Computed values

At the HSE06 level, CuFeMo2O8 [C2/c] shows a calculated Eg (direct) of 1.53 eV and a mass density of 4.23 g/cc.

Measurements on AgAlS2 (I-42d) find a band gap of 3.13 eV (single crystal, room-temperature gap) and a band gap of 3.13 eV (chalcopyrite). At the HSE06 level, chalcopyrite silver aluminum disulfide [I4̄2d] shows a calculated Eg (direct) of 3.16 eV and a calculated electronic band gap Eg with SOC included of 3.14 eV.

According to HSE06, CuCr2WO8 [Cmmm] has a calculated Eg (direct) of 0.07 eV.

According to HSE06, AlCaFrF₆ [Imma] has a calculated Eg (direct) of 8.82 eV, a calculated electronic band gap Eg with SOC included of 8.58 eV and a calculated direct band gap with SOC of 8.60 eV.

According to HSE06, MgSO₄·4H₂O [P2₁/c] has a calculated Eg (direct) of 7.46 eV and a calculated electronic band gap Eg with SOC included of 7.42 eV.

According to HSE06, PtNi₃Mg₃O₈ [R3̄m] has a calculated Eg (direct) of 4.33 eV and a calculated electronic band gap Eg with SOC included of 4.07 eV.

At the HSE06 level, InTlF₃ [I4/mmm] shows a calculated Eg (direct) of 4.43 eV, a calculated electronic band gap Eg with SOC included of 3.64 eV and a calculated direct band gap with SOC of 4.26 eV.

According to HSE06, BaLi₂GeSe₂S₂ [C2] has a calculated Eg (direct) of 2.66 eV and a calculated electronic band gap Eg with SOC included of 2.65 eV.

According to HSE06, AlAsO₄ (aluminium arsenate) [P3₁21] has a calculated Eg (direct) of 6.34 eV.

Measurements on Tl2Te3 (C2/c) find a band gap of 0.7 eV. According to DD-r2SCANH, Tl₂Te₃ (dithallium tritelluride) [Cc] (at the r2SCAN+rVV10 geometry) has a calculated Eg (direct) of 1.09 eV.

According to HSE06, C₂H₈Li₂N₁₀O₃ [P1̄] has a calculated Eg (direct) of 5.25 eV and a calculated electronic band gap Eg with SOC included of 5.20 eV.

According to HSE06, Zn2MnSiO6 [P21] has a calculated Eg (direct) of 2.63 eV.

At the r2SCAN+rVV10 level, CaICl (calcium chloride iodide) [C2/m] shows a calculated Eg (direct) of 4.54 eV and a calculated electronic band gap Eg with SOC included of 4.28 eV.

According to HSE06, HgK₂GeBr₆ [R3] has a calculated Eg (direct) of 2.11 eV, a calculated electronic band gap Eg with SOC included of 1.29 eV and a calculated direct band gap with SOC of 2.08 eV.

According to HSE06, Ba₂H₃F₁₈AsB₂ [P6₃/mmc] has a calculated Eg (direct) of 8.27 eV and a calculated electronic band gap Eg with SOC included of 8.27 eV.

According to HSE06, Fe₂TlS₂ [Cmcm] has a calculated Eg (direct) of 1.30 eV and a calculated electronic band gap Eg with SOC included of 1.23 eV.

At the PBE0 level, Zn₂PN₃ [Cmc2₁] shows a calculated Eg (direct) of 5.71 eV.

At the HSE06 level, ordered Ge₀.₅Si₀.₅Se₂ [I4̄] shows a calculated Eg (direct) of 2.87 eV and a calculated electronic band gap Eg with SOC included of 2.42 eV.

According to HSE06, MnIn2Zr2S6 [C2/m] has a calculated Eg (direct) of 1.74 eV.

At the HSE06 level, CoMgLa₂O₆ [R3̄] shows a calculated Eg (direct) of 2.85 eV.

At the HSE06 level, LiTlThSe3 [Cmcm] shows a calculated Eg (direct) of 2.80 eV, a calculated electronic band gap Eg with SOC included of 2.54 eV and a calculated direct band gap with SOC of 2.74 eV.

According to HSE06, In₂KCsSb₈ [Pmn2₁] has a calculated Eg (direct) of 0.75 eV.

At the HSE06 level, K2CuHgF6 [I4/m] shows a calculated Eg (direct) of 3.70 eV and a calculated electronic band gap Eg with SOC included of 3.65 eV.

At the HSE06 level, K3H2I [P-3m1] shows a calculated Eg (direct) of 4.64 eV, a calculated electronic band gap Eg with SOC included of 4.16 eV and a calculated direct band gap with SOC of 4.28 eV.